DFT results

When Cl$_{5}$K$_{2}$Te (Cmcm) is calculated with r²SCAN+rVV10, the small-sphere absorption in water over the 400–700 nm range is 2.4 μm²/μm³ and the small-sphere absorption in water over the 700–1350 nm range is 25 μm²/μm³.

We ran r²SCAN on F$_{5}$SbSr (Pbcm) and found that its frequency of the most intense Raman mode is 522 1/cm, its percent area of the most intense Raman band is 42, its Raman efficiency (strongest line) is 50 ×10⁻⁹ per cm per sr, its total Raman scattering efficiency S is 120 ×10⁻⁹ per cm per sr and its average electronic contribution to the dielectric constant is 2.50.

We ran r²SCAN on EuInGe2O7 (C2) and found that its electron occupation of the 2p subshell per oxygen atom is 5.0 and its centre of gravity of the occupied O 2p states with respect to the top of the valence band is -2.29 eV.

As measured, O11Sr3Te4 (P1) has a volume of 16.54 Å³/atom (diffraction). We ran r²SCAN on O$_{11}$Sr$_{3}$Te$_{4}$ (P$\bar{1}$) and found that its cell volume per atom is 17 Å^3/atom.

We ran r²SCAN + spin-orbit coupling on free carriers (electrons) in Ga$_{2}$Th (I4$_{1}$/amd) (remark: The undoped crystal's own electrons and holes change the coefficient by 10 μV/K or more up to 10²⁰ per cm³ at 300 K, up to 10²¹ at 600 K and up to 10²¹ at 900 K, and the second set's often at heavier doping and lower temperature too. Those values, of which some even have their sign reversed, hang on the overlap, and on giving electrons and holes the same relaxation time. r2SCAN can close a real gap. HSE06 gives these bands no gap) and found that its maximum S²σ/τ at 300 K for abs(S) ≥ 100 μV/K is 60 ×10¹⁰ W/(m K² s).

When AuPtY$_{2}$ (Amm2) is calculated with PET-OMAD-S (machine-learned potential), the lowest optical phonon frequency at Γ (imaginary shown as negative) is 72.61 1/cm.

When AlMn$_{4}$Ti$_{5}$ (P4/mmm) is calculated with r²SCAN, the Curie point is 632 K, the T$_{MFA}$ is 1050 K and the Curie–Weiss θ is 1030 K.

We ran r²SCAN + spin-orbit coupling on MgCd4Te5 (R3m) and found that its relaxation-time-normalized electrical conductivity of the undoped crystal at 600 K is 3.1e-05 ×10¹⁸ per Ω m s and its relaxation-time-normalized electrical conductivity of the undoped crystal at 900 K is 0.0026 ×10¹⁸ per Ω m s.